{"formula": "ZnTe", "sg": "F-43m", "case": "at 3 GPa", "xc": "PET-MAD-S 1.6 (machine-learned potential)", "average volume per atom [Å3/atom]": 27.0, "measured": "ZnTe (F-43m) at ambient pressure: volume 28.22 Å³/atom (diffraction)"}